DFT results

C in a 400 nm thick Ga₂₀In₁₆N₃₆ layer doped to 1 × 10¹⁷ cm⁻³ by VASP (HSE06 on PBE+U geometries) => defect level above the VBM 0.9187 eV, log10 of the Shockley–Read–Hall lifetime -8.61 s, log10(J_dark) -13.6 A/cm²
PdAg₂Hg (P4/mmm) by GGA-PBEsol => enthalpy of formation -0.1 eV/atom
LiBaAs (P6̄m2) by LDA (VWN) => conduction-band effective mass 0.12 mₑ
ZrGeSiN₄ (Cm) by PBE0@PBE (remark: doubtful: the step to a band edge, which was taken from another method's bands, may not hold here) => calculated bandgap energy 2.1 eV
Fe₂TiVO₆ (P1) by r²SCAN+U => highest magnetic moment on any atom 3.40 μB, magnetization 0.00 T, magnetic energy difference ΔE = E_other − EFM (lowest-energy other order) -4 meV per magnetic atom
HgI2-type ZnCl₂ by rev-vdW-DF2 => average volume per atom 24 Å³ per atom [measured: ZnCl2 (P21/c): volume = 25.33 Å³/atom (diffraction)]
pyrite-type RuTe₂ by r²SCAN+rVV10 => modulus of rigidity (G) 88 GPa, Young's modulus of elasticity 213 GPa
Rb₇Br₉ (Pccm) by r²SCAN+rVV10 => net magnetization 0.0 μB/atom
Ta₃C₂ (P6₃/mmc) by r²SCAN => theoretical density 14.78 g/cm³, formation energy with respect to competing phases 58 meV/atom, cohesion energy 8.47 eV/atom, electronic DOS g(EF) 0.48 per eV per atom
La₃Se₄ (I4̄3d) by GGA-PBE => net magnetization 0.0 μB/atom
NaCoAs (P4/nmm) by GGA-PBE => average volume per atom 18 Å³ per atom
K₂AgInBi₂ (Ibam) by r²SCAN => net magnetization 0.0 μB/atom